Calculated properties

## RuSi (P21/c)
r2SCAN meta-GGA results
⟨V_Bader⟩(Ru): 15.5 Å³
⟨V_Bader⟩(Si): 10.3 Å³

## CdCr2Se4 spinel
r2SCAN0 results
computed smallest valence-to-conduction band separation at the same k-point: 2.68 eV
expt.: band gap = 1.16 eV (20 K)

## In2O3 (Ia-3), W diffusing interstitially, bixbyite, q = +4
HSE06 hybrid DFT results
remark: In r2SCAN a form with the displaced host atom further from the guest, or the host further rearranged, lies up to 1.2 eV below the lowest compact form; If the spin changes on the way, to 2 unpaired electrons, the barrier in r2SCAN could be as low as 1.58 eV; If the spin changes on the way, to 2 unpaired electrons, the barrier in HSE06 could be as low as 1.50 eV
E_m (3D): 1.91 eV

## ZrRh3B(310) (Pm-3m)
r2SCAN meta-GGA results
surface energy: 2.3 J/m^2